double perovskite cesium sodium iron chloride in Fm-3m was studied in vdW-DF3-opt2, where its spin contribution to the Fe magnetic moment equals 3.83 μ_B. Measurements on it find an ordered moment of 3.4 μB (for Fe, 1.5 K, neutron powder diffraction).

Within HSE06, ordered scheelite-type bismuth iron molybdate is found to have a spin contribution to the Fe magnetic moment of 3.88 μ_B.

Within r²SCAN+D4, orthorhombic yttrium orthoferrite is found to have a spin contribution to the Fe magnetic moment of 3.80 μ_B.